| formula | space group | case | functional | remark | result | measured |
|---|---|---|---|---|---|---|
| GaPdMg | P-62m, hexagonal | - | r2SCAN | - | cell volume per atom 16 A^3/atom | - |
| PbHgS | P3m1, trigonal | - | rev-vdW-DF2 | - | enthalpy of formation -0.3 eV/atom | - |
| CsHg2Br5 | P21/m | - | r2SCAN+rVV10 | - | EFG V_zz (Cs) 1.69 ×10²¹ V/m²; EFG asymmetry (Cs) 0.24; modulus of the cesium nuclear quadrupole coupling e²Qq/h 0.140 MHz; highest pure quadrupole resonance frequency of cesium 0.030 MHz | - |
| amorphous Co59B21Fe20 | - | - | r2SCAN | a learned potential made the glass | density (d) 8.063 g/cm³; mean coordination 12.195; average bond length d_avg 2.414 Å; formation energy 0.013 eV/atom | - |
| K2NiVS4 | Fddd | - | r2SCAN | - | enthalpy of formation -1.2 eV/atom | - |
| IrF5 | C2/c, monoclinic | - | r2SCAN+rVV10 | - | electron effective mass along the c axis 9.8 m_e | - |
| AuCuRhMn | I-4m2, tetragonal | - | r2SCAN with spin–orbit coupling | - | orbital moment μ_L of Cu for spins parallel to the a axis 0.003 Bohr magnetons; orbital moment μ_L of Au for spins parallel to the a axis 0.028 Bohr magnetons | - |
| MgTe3O8 | C2/c | - | r2SCAN | - | cell volume per atom 12 A^3/atom | - |
| Os3Sb in contact with a-HfO2 | - | - | r2SCAN | a learned potential made the glass; this method failed a lab check: effective work function on HfO₂ | effective work function 4.833 eV | - |
| B2O3 | Imm2, orthorhombic | - | HSE06 | - | cell volume per atom 7 A^3/atom | B2O3 (P3121): volume = 9.05 Å³/atom (diffraction) |
| C18H22Al2O4Se2 | P-1, triclinic | P = 3 GPa | DD-r2SCANH | - | calculated smallest direct gap 6.046 eV | - |
| BiAsTe3 | C2/m, monoclinic | - | r2SCAN+rVV10 | - | total magnetic moment per atom 0.0 μB/atom | - |